r²SCAN run on Co2Pd6Cu (space group P-6m2) finished: cell volume per atom = 14 A^3/atom
r²SCAN run on Zr5Si3Sb (space group P63/mcm, #193) finished: cell volume per atom = 20 A^3/atom
r2SCAN+U run on NaCoPO4 (space group Pnma, #62) finished: cell volume per atom = 11 A^3/atom [experiment: NaCoPO4 (P21/c): volume = 13.75 Å³/atom (150 K, diffraction)]
r2SCAN+rVV10 run on ZrSnS2Se2 (space group C2/m, #12) finished: cell volume per atom = 25 A^3/atom
HSE06 run on HfBi2 (space group P4/nmm, #129) finished: cell volume per atom = 27 A^3/atom
r²SCAN run on ordered Fr3TeSe0.5S0.5 (space group P3, #143) finished: cell volume per atom = 50 A^3/atom
PBEsol run on Pd6Pt (space group C2/m, #12) finished: cell volume per atom = 15 A^3/atom
r²SCAN run on In3NAs2 (space group P3m1, #156), +1.5% uniaxial strain along [0001] finished: cell volume per atom = 24 A^3/atom